Task: estimate the HSE06 hybrid DFT result for Na2Sr(SO4)2 (R-3m).
Answer: theoretical minimum direct energy gap 7.40 eV

Task: estimate the r2SCAN+rVV10, averaged at 300 K result for alpha-Hg2MoO4.
Answer: direction-averaged hole mass 0.88 mₑ

Task: estimate the r2SCAN meta-GGA result for LaNiBi2 (P4/nmm, #129).
Answer: ΔE_f -0.6 eV/atom

Q: What does r2SCAN meta-GGA give for LiMg2In2 (Cmcm) (no spin)?
A: The ΔE_f is -0.2 eV/atom.

Task: estimate the PBE+D3 result for hcp Mg (+0.5% (0001) biaxial strain).
Answer: volume 22 Å3/atom
In the lab, unstrained Mg (P63/mmc) shows a volume of 23.24 Å³/atom (diffraction).

Task: estimate the GGA-PBEsol result for Pt2Al3 (P-3m1) (at 20 GPa).
Answer: volume 14 Å3/atom

Q: What does HSE06 hybrid DFT give for CsNbCl6 (R-3, #148)?
A: The theoretical bandgap energy is 3.4 eV.

Task: estimate the rigid-ion Morse (force field) result for rock-salt CaO (Fm-3m) (+0.8% uniaxial strain along [111]).
Answer: volume 14 Å3/atom
When unstrained CaO (Fm-3m) is measured, the volume is 13.97 Å³/atom (293 K, diffraction).

Task: estimate the GGA-PBEsol result for TiAl2 (Fm-3m).
Answer: volume 19 Å3/atom
In experiments on TiAl2 (Cmmm), the volume is 16.09 Å³/atom (diffraction).

Q: What does GGA-PBEsol give for the (010) surface plane of Ta2NbTe6 (C2/m, #12) (film thickness 5.4 Å)?
A: The work function φ is 5.1 eV.

Task: estimate the GGA-PBE result for β-LiAl.
Answer: mass density 1.76 g/cc, energy above the convex hull of competing phases -8 meV/atom, energy of cohesion 2.70 eV/atom and electronic density of states at the Fermi level N(E_F) 0.21 per eV per atom
As measured, it has a density of 1.725 g/cm³ (δ, cubic).

Task: estimate the r2SCAN meta-GGA result for LaMn4As12 (Im-3, #204).
Answer: ΔE_f -0.3 eV/atom